Calculated properties

Q: What does HSE06 give for Na2CaUO4 [P2/m]?
A: The calculated Eg^dir is 2.65 eV.

Q: What does HSE06 give for orthorhombic ordered CsLiSe0.5S0.5 [Pmma]?
A: The calculated Eg^dir is 3.46 eV, the bandgap calculated with spin–orbit coupling (SOC) is 3.38 eV, the theoretical density is 3.89 g cm⁻³ and the E_compound − E_competing phases is 34 meV/atom.

Task: estimate the HSE06 result for InOF [Pmmn].
Answer: calculated Eg^dir 3.34 eV and bandgap calculated with spin–orbit coupling (SOC) 3.13 eV

Q: What does r2SCAN give for rhombohedral Mg2ZnIrO6 [R3]?
A: The calculated Eg^dir is 0.81 eV and the bandgap calculated with spin–orbit coupling (SOC) is 0.55 eV.

Q: What does r²SCAN+rVV10 give for monoclinic Zn3PAt3 [Pm]?
A: The calculated Eg^dir is 1.67 eV, the bandgap calculated with spin–orbit coupling (SOC) is 0.96 eV and the calculated lowest direct energy gap with spin–orbit effects is 0.96 eV.

Task: estimate the HSE06 result for trigonal NaMgUBr6 [P-31c].
Answer: calculated Eg^dir 3.03 eV

Q: What does HSE06 give for orthorhombic C4H8N2O5 [Pnma]?
A: The calculated Eg^dir is 5.64 eV and the bandgap calculated with spin–orbit coupling (SOC) is 5.61 eV.

Experiment gives ZnSnO3 (R-3) an optical gap of 3.7 eV (at an unstated temperature, by optical absorption).
Q: What does HSE06 give for ZnSnO3 [Pnma]?
A: The calculated Eg^dir is 3.12 eV, the bandgap calculated with spin–orbit coupling (SOC) is 3.09 eV and the calculated lowest direct energy gap with spin–orbit effects is 3.12 eV.

Task: estimate the r2SCAN result for monoclinic BaZrSi2O7 [C2].
Answer: calculated Eg^dir 5.08 eV

Q: What does HSE06 give for triclinic Co(C4H6N8)(N3)2 [P-1]?
A: The calculated Eg^dir is 3.53 eV.

Task: estimate the HSE06 result for Li6CdI8 [Fm-3m].
Answer: calculated Eg^dir 3.25 eV, bandgap calculated with spin–orbit coupling (SOC) 2.96 eV and calculated lowest direct energy gap with spin–orbit effects 2.96 eV

Task: estimate the HSE06 result for triclinic InTaF6 [P1].
Answer: calculated Eg^dir 4.90 eV, bandgap calculated with spin–orbit coupling (SOC) 4.76 eV and calculated lowest direct energy gap with spin–orbit effects 4.76 eV